Researchers measured Li2W2O7 (P-1, 22 atoms per cell, diffraction) and found that its unit cell volume is 270 Å³.
Researchers measured KPO3 (P21/c, Z = 12, diffraction) and found that its unit cell volume is 952 Å³.